compound & space group & system & functional & remark & result & experiment \\
\hline
Ba4CuZn3 & Pmm2 & - & r2SCAN & - & average volume of barium atoms by Bader partitioning 35.2 Å^3; average volume of copper atoms by Bader partitioning 31.7 Å^3; average volume of zinc atoms by Bader partitioning 33.5 Å^3 & - \\
melt-quenched amorphous Al$_{25.5}$Ta$_{6.9}$Si$_{4}$O$_{63.6}$ & - & - & r2SCAN & a learned potential made the glass & energy of formation per atom -3.048 eV atom⁻¹ & - \\
BPAs (As fraction 0.246) & F-43m & random alloy & r2SCAN & - & cell volume per atom 12.1 Å³/atom & - \\
amorphous Zn49In38Ge13 oxide & - & - & r²SCAN with HSE06's shift & a learned potential made the glass & n(633 nm) 2.063 & - \\
MgTiV(PO$_{4}$)$_{3}$ & R3c & - & r²SCAN+U & without scattering by spins & lattice thermal conductivity along the a axis at room temperature from the Boltzmann transport equation with r2SCAN+U 3.18 W/mK; lattice contribution to the thermal conductivity along b at room temperature (Peierls–Boltzmann equation, r2SCAN with a Hubbard U correction) 3.43 W/mK; lattice thermal conductivity along the c axis at room temperature (BTE, r2SCAN+U) 3.24 W/mK; r2SCAN+U Boltzmann-transport lattice thermal conductivity κ$_{l}$ along the highest-κ direction at room temperature 3.59 W/mK; average κ$_{L}$ at room temperature without isotope scattering (r2SCAN+U, phonon BTE) 3.38 W/mK & - \\
Ca$_{2}$Rh$_{3}$Si & P6$_{3}$/mmc & - & r2SCAN & - & worst-axis resistivity scaling figure of merit ρ$_{0}$ × λ 19.8 ×10⁻¹⁶ Ω m² & - \\
WMo2Se2S4 & P3m1 & - & HSE06+SOC & - & σ$_{a}$/τ (undoped, 600 K) 0.00029 ×10¹⁸ per Ω m s; σ$_{a}$/τ (undoped, 900 K) 0.015 ×10¹⁸ per Ω m s & - \\
Ir4Se3SF4 & R3m & - & rVV10 & - & formation energy per atom -0.79 eV atom⁻¹ & - \\
YVSi & P4/nmm & - & r2SCAN & - & main component V$_{zz}$ of the EFG tensor at Si 0.56 ×10²¹ V/m²; η$_{Q}$(Si) 0.00 & - \\
Tl2Ca2USe6 (thallium calcium uranium selenide) & C2/m, no. 12 & - & r²SCAN shifted to the HSE06 gap+SOC & - & calculated excess of the optical onset over the energy gap 0.21 eV; direct absorption onset at α = 10 μm⁻¹ 2.48 eV; linear absorption coefficient (direct transitions, 589 nm) 2.3 per μm; photovoltaic efficiency limit of a 0.5 μm film from direct optical transitions 21.0 % & - \\
K$_{3}$Ag$_{3}$As$_{2}$ & R-3m & O$_\text{As}$ & r²SCAN+rVV10 with HSE06 band edges & - & PL band width W(300 K) for hole capture by the -1 state 0.28 eV & - \\
DyCuO$_{3}$ & Pnma & - & r²SCAN+U+rVV10 & - & formation energy per atom -2.35 eV atom⁻¹ & - \\
elpasolite Cs2NaScF6 & Fm-3m & at 300 K & r2SCAN & - & phonon thermal conductivity (κ$_{ph}$) 1.7 W/mK; phonon thermal conductivity of the isotopically pure crystal 1.7 W/mK; lattice thermal conductivity of a polycrystal with 100 nm grains 1.3 W/mK; lattice component of thermal diffusivity 0.78 mm²/s; constant-volume heat capacity 2.17 MJ/(m³ K); heat-capacity-weighted relative anharmonic linewidth (% of phonon frequency) 4.6 & - \\
Zr$_{2}$MnPt & P4/mmm & - & r2SCAN & - & plasma energy 4.02 eV; rms Fermi velocity ⟨v_F²⟩^(1/2) 3.87 ×10⁵ m/s; ρλ 12.9 ×10⁻¹⁶ Ω m²; ħω_p,min 1.89 eV; largest principal plasma frequency 4.74 eV; electrical resistivity times electron mean free path (ρ·λ) for transport along the best axis 9.45 ×10⁻¹⁶ Ω m² & - \\
Hf$_{3}$Al & Pm-3n & in the unit cell of Nb$_{3}$Al & HSE06 & - & Poisson's ratio (Voigt–Reuss–Hill average) 0.326; polycrystalline P-wave velocity 4.792 km s⁻¹; transverse sound velocity v$_{t}$ of the polycrystalline aggregate 2.437 km s⁻¹; Debye temperature derived from elastic moduli 314.8 K & - \\
double perovskite Ba$_{2}$CaTeO$_{6}$ & - & La$_\text{Ca}$, optimal growth conditions for forming the defect & r²SCAN with HSE06 band edges & - & formation energy in the +1 charge state with the Fermi level at the valence band maximum -2.70 eV; formation energy in the -1 charge state with the Fermi level at the valence band maximum 6.38 eV & - \\
B20 OsSi & - & based on the r2SCAN crystal structure & G0W0 from PBE & - & calculated E$_{g}$^dir 0.74 eV & band gap 0.34 eV (direct) \\
Cr$_{2}$(SO$_{4}$)$_{3}$ & R-3 & - & r²SCAN+U & - & magnetic moment per atom 0.00 μ_B/atom & - \\
LiNpRh$_{2}$ & P4/mmm & - & r2SCAN & - & average volume of lithium atoms by Bader partitioning 3.1 Å^3; average volume of neptunium atoms by Bader partitioning 19.1 Å^3; average volume of rhodium atoms by Bader partitioning 21.1 Å^3 & - \\
Ba2Ni5Ge4 & C2/m & - & r2SCAN & - & partial DOS of Ba 5d states at E$_{F}$ per eV and Ba atom 0.46; partial DOS of Ni 3d states at E$_{F}$ per eV and Ni atom 0.65; partial DOS of Ge 4s states at E$_{F}$ per eV and Ge atom 0.040; partial DOS of Ge 4p states at E$_{F}$ per eV and Ge atom 0.46 & - \\
Ba$_{2}$Zn$_{2}$SiPb & P-6m2 & under +0.75% shear between [1-100] and [11-20] & PBEsol & - & lowest optical-branch frequency at the BZ center (negative for an imaginary mode) 28.19 cm-1 & - \\
Sr2CaP4 & Fdd2 & electrons & r²SCAN+SOC & The undoped crystal's own electrons and holes change the coefficient by 10 μV/K or more up to 10¹⁸ per cm³ at 900 K, and the second set's often at heavier doping and lower temperature too. Those values hang on the gap, and on giving electrons and holes the same relaxation time. r2SCAN usually makes a gap too narrow. HSE06 gives these bands a gap of 1.50 eV & Seebeck coefficient α for a doping density of 1e+18/cm³ at 900 K -610 μV K⁻¹; Seebeck coefficient α for a doping density of 1e+19/cm³ at 900 K -493 μV K⁻¹; Seebeck coefficient α for a doping density of 1e+20/cm³ at 900 K -300 μV K⁻¹; Seebeck coefficient α for a doping density of 1e+21/cm³ at 900 K -123 μV K⁻¹ & - \\
Fe$_{2}$RhPt$_{4}$Cu & P4mm & - & HSE06 & - & calculated VBM–CBM gap 0.00 eV & - \\
A15 Mo$_{3}$Sn & Pm-3n & - & r²SCAN+rVV10 & - & density of electronic states g(E) within roughly 0.2 eV on either side of the Fermi level 0.550 states/eV per atom & - \\
Rb$_{3}$Y(AsO$_{4}$)$_{2}$ & P-3m1 & - & r²SCAN shifted to the HSE06 gap & - & ordinary index n$_{o}$ at 589 nm (E ⊥ c) 1.68; n (E ∥ c, λ = 589 nm) 1.69 & - \\
CuInTe$_{2}$ & Pmn2$_{1}$ & - & r²SCAN+rVV10 & - & percentage of solar radiation absorbed by an opaque slab 64 %; daylight transmission at 10 nm thickness 51 %; energy width ΔE of the hyperbolic window 0.00 eV; average interband contribution to Im(ε) in the 800–2500 nm range 6.6 & - \\
Hf$_{2}$PdNi$_{3}$Al$_{2}$ & P-4m2 & - & HSE06 & - & formation energy per atom -0.70 eV atom⁻¹ & - \\
C$_{18}$H$_{18}$N$_{4}$O$_{8}$S$_{2}$Zn & P-1 & - & r²SCAN+rVV10 & - & hole effective mass at 4° from the b axis 2.2 m_e; m$_{h}$* (11° from a*) 18 m_e & - \\
α-Ga$_{2}$O$_{3}$(0001)–RhBi interface & - & - & r²SCAN with HSE06 band edges & this method failed its lab check & E$_{c}$ − E$_{F}$ at the interface 1.24 eV; E$_{F}$ − E$_{v}$ at the interface 3.38 eV & - \\
BaMgF4 & Cmc21 & interstitial F & r²SCAN with HSE06 band edges & - & zero-phonon line for electron capture in charge state 0 6.80 eV; relaxation energy for electron capture in charge state 0 2.67 eV; ⟨ħω⟩ (e⁻ capture, initial q = 0) 60 meV; classical activation energy for non-radiative electron capture by a centre of charge 0 1.60 eV; vertical emission energy for radiative electron capture by the 0 state 4.13 eV; emission bandwidth at room temperature for electron capture by a center of charge 0 1.04 eV & - \\
CeRh3B2 & P6/mmm & - & r2SCAN & metallic, and in good metals electrons carry most of the heat & B/G 2.08; longitudinal elastic wave velocity (v$_{l}$) 6.08 km s⁻¹; shear sound velocity 3.29 km s⁻¹; average sound speed v$_{avg}$ 3.67 km s⁻¹; Debye temperature 462 K; amorphous limit of the lattice thermal conductivity 1.3 W/mK & Debye temperature 432 K (calorimetric, T^3 term of low-temperature specific heat) \\
Ca4Pd2Zn3 & C2/m & - & r2SCAN & - & intensity reflection coefficient at 450 nm 57 %; intensity reflection coefficient at 550 nm 67 %; intensity reflection coefficient at 633 nm 71 %; intensity reflection coefficient at 650 nm 71 % & - \\